We ran PET-OMat-S (machine-learned potential) on Zr2VCN2 (P-3m1) and found that its frequency of the lowest Γ-point optical mode (negative values denote imaginary frequencies) is 146.7 1/cm.

We ran DFT-LDA on Li2PtGa (F-43m) and found that its electronic density of states near the Fermi level (within about 0.2 eV) is 0.329 states/eV per atom and its mean Fermi speed is 8.892 10⁵ m/s.

When Y2ZnGe (I-4m2) is calculated with BEEF-vdW, the largest local moment is 0.13 μ_B, the volume magnetization μ_0M is 0.06 T and the magnitude of the spin polarisation of the Fermi-level density of states is 0.0 %.

We ran DFT-LDA on InAl2Sb2As (Imm2) and found that its theoretical band gap is 0.6 eV.

When ScTiH3 (P4/nmm) is calculated with r2SCAN meta-GGA (remark: the magnetic order is undecided), the largest local moment is 0.20 μ_B, the volume magnetization μ_0M is 0.00 T, the magnitude of the spin polarisation of the Fermi-level density of states is 0.0 % and the energy by which FM order is favored over the best competing order is -1 meV per magnetic atom.

As measured, ThOF2 (phase not stated) has a density of 9.1 g/cm³. When ThOF2 (P6_3/mmc) is calculated with GGA-PBE, the ρ_calc is 8.98 g/cc, the ΔE vs. competing phases is 60 meV/atom and the cohesive energy (E_coh) is 6.91 eV atom⁻¹.

We ran GGA-PBEsol on HfTa2CN2 (P3m1) and found that its ΔH_f is -1.2 eV atom⁻¹.

When RbCrSnS4 (Pm) is calculated with r2SCAN+rVV10, the ρ_calc is 3.60 g/cc, the ΔE vs. competing phases is -16 meV/atom and the cohesive energy (E_coh) is 3.92 eV atom⁻¹.

We ran r2SCAN meta-GGA on HfZrO (P3m1) and found that its ρ_calc is 10.12 g/cc, its ΔE vs. competing phases is 73 meV/atom and its DOS at E_F is 0.25 per eV per atom.

When SrGa2S4 (Cccm) is calculated with G0W0 from r2SCAN, the theoretical smallest vertical QP gap minus fundamental QP gap (G₀W₀ without e–h interaction) is 0.09 eV.

We ran MACE-MPA-0+D3(BJ) (machine-learned potential) on Ga2AlN3 (P3m1) (+4.5% biaxial strain in the (0001) plane, other dimensions held) and found that its E_strain is 57.13 meV/atom and its average in-plane stress (σ_xx + σ_yy)/2 (tensile > 0) is 17.05 GPa.

When Ta3NbO10 (Amm2) (under 4.5 GPa) is calculated with r2SCAN meta-GGA, the theoretical lowest direct band-gap energy E_dir is 3.549 eV.

When RaCd2As2 (I4/mmm) is calculated with r2SCAN meta-GGA, the hole effective mass in the heaviest direction is 1.18 mₑ, the valence-band DOS effective mass is 0.44 mₑ, the energy separation to the next band at the valence band maximum is 0.40 eV, the minimum energy spacing between the highest and second-highest valence bands near the band edge is 0.32 eV, the contrast between electron and hole directions is 13.7 and the mean effective mass m* of the heavier charge carrier is 0.21 mₑ.

In experiments on CdS (P63mc), the volume is 25.12 Å³/atom (diffraction). When wurtzite CdS is calculated with PET-OMat-S (machine-learned potential), the atomic volume is 26 Å³ per atom.

We ran GGA-PBEsol on Li9Sb2As (Cmcm) and found that its ΔH_f is -0.7 eV atom⁻¹.

We ran r2SCAN meta-GGA on Rb2NaScF6 (Fm-3m) and found that its ρ_calc is 3.72 g/cc, its ΔE vs. competing phases is -43 meV/atom and its cohesive energy (E_coh) is 4.78 eV atom⁻¹.

When RbLaHf2O6 (R3) is calculated with HSEsol, the theoretical minimum direct energy gap is 5.60 eV and the ρ_calc is 8.20 g/cc.

We ran r2SCAN meta-GGA on LuYTaVO8 (P2) and found that its ΔH_f is -3.4 eV atom⁻¹.

We ran DD-r2SCANH with spin-orbit coupling on AcBrCl2 (Cmcm) and found that its DD-r²SCANH direct–fundamental gap difference E_g,dir − E_g is 0.26 eV.

We ran r2SCAN meta-GGA on KCu6As3 (Cm) and found that its ΔH_f is -0.1 eV atom⁻¹.

When VMoCSi (P3m1) is calculated with GGA-PBEsol, the resistivity ρ at 300 K is 53 μΩ-cm.

We ran r2SCAN+rVV10 on SrSn2Cl6 (Amm2) and found that its atomic volume is 26 Å³ per atom.

We ran PBEsol, from the optical spectrum on Th2SbTe5 (Amm2) (wavelength: 800, thickness: 10) and found that its free-carrier plasma energy is 4.80 eV.

We ran r2SCAN+rVV10 on Tl3SbTeSe2 (Cm) and found that its rigidity modulus is 7 GPa and its Young's modulus E is 19 GPa.